First-principles data

- CoMn<sub>2</sub>FeO<sub>6</sub>(OH)<sub>2</sub> [Pm, no. 6]: r2SCAN formation enthalpy -1.6 eV per atom
- zinc-blende ZnS [F-43m], -3% biaxial strain in the (001) plane: PBEsol (remark: without LO-TO splitting) maximum zone-center phonon frequency (no LO-TO splitting) 300 cm^-1 [measured: unstrained ZnS (F-43m): highest zone-centre phonon 278 cm⁻¹ (at 16 K, by Raman scattering)]
- HfRuNiSi2 [I-4m2]: PET-OMat-S (machine-learned potential) bulk modulus B 186 GPa
- Li<sub>2</sub>CAs<sub>2</sub> [I4/mmm, no. 139]: r2SCAN formation enthalpy 0.1 eV per atom